Simulation summary

Formula; Space group; Case; Functional; Remark; Result; measured
LaCu2Zn4; I4/mmm; Ca substituting for La, 1 in 4; GGA-PBEsol; -; substitution energy 0.09 eV; -
TlSe-type In0.5Ga0.5Se; -; -; HSE06 with spin-orbit coupling; -; computed E_gap 0.10 eV; -
Hf-Rh-Co compound Hf5RhCo4; P4/mmm, no. 123; -; MACE-MPA-0 (machine-learned potential); -; E_f -0.49 eV per atom; -
Ru3Ga2B2; Cmmm; +1.2% uniaxial strain along [001]; r2SCAN+SOC; -; electronic DOS in a window of about ±0.2 eV centered on the Fermi energy 0.458 states/eV per atom; -
C4H10Cu2I2N2; C2/c, no. 15; -; r2SCAN+rVV10; -; "Cu quadrupolar coupling magnitude 27.3 MHz; highest NQR transition frequency for Cu 13.7 MHz; V_zz(I) 28.2 ×10²¹ V/m²; EFG asymmetry parameter η at the I site 0.86; I quadrupolar coupling magnitude 468 MHz; highest NQR transition frequency for I 127 MHz"; -
LiNbO3-type MgTiO3; R3c; -; r2SCAN meta-GGA; -; "band gap pressure coefficient 5.5 meV/GPa; computed ∂E_g/∂(ln V) -0.95 eV; computed hydrostatic deformation potential of the lowest direct gap (dE/d ln V) -0.96 eV; incompressibility K 175 GPa"; MgTiO3 (R-3): bulk modulus = 161 GPa (single crystal, high-pressure single-crystal X-ray diffraction)
Cs2CO3; Pnma, no. 62; -; r2SCAN meta-GGA; -; incompressibility K 22.8 GPa; -
Mg-Pd compound MgPd2; Fd-3m, no. 227; -; MACE-MPA-0 (machine-learned potential); -; volume 17.3 Å³ per atom; -
RbSb4F13; I4/m, no. 87; holes; r2SCAN + SOC; The holes are so heavy that they may hop rather than move in bands, which the calculation assumes; "peak τ-scaled power factor σS²/τ at 300 K 6.5 ×10¹⁰ W/(m K² s); peak τ-scaled power factor σS²/τ at 600 K 8.7 ×10¹⁰ W/(m K² s); peak τ-scaled power factor σS²/τ at 900 K 8.8 ×10¹⁰ W/(m K² s)"; -
Ca-Ag-Au-Ga compound Ca2Ag3Au3Ga4; Imm2, no. 44; -; PET-MAD-S 1.6 (machine-learned potential); -; "transverse wave speed c_T in a polycrystalline solid 1.899 km s⁻¹; Debye characteristic temperature from elastic data 235.3 K"; -
Rh-Sn compound Rh3Sn; Pm-3m, no. 221; spin polarization neglected; r2SCAN meta-GGA; -; "ρ 11.75 g/cc; cohesive energy per atom 5.14 eV per atom; DOS at the Fermi level 0.888 per eV per atom"; -
kilchoanite (Ca3Si2O7); -; -; r2SCAN meta-GGA; -; "peak center of the strongest Raman line 666 cm⁻¹; integrated intensity of the strongest Raman line as a percentage of the total 12; scattering efficiency per unit path length and solid angle of the strongest Raman peak 11 ×10⁻⁹ per cm per sr; combined scattering efficiency of all Raman-active modes 91 ×10⁻⁹ per cm per sr; average electronic permittivity ε_el 2.81"; -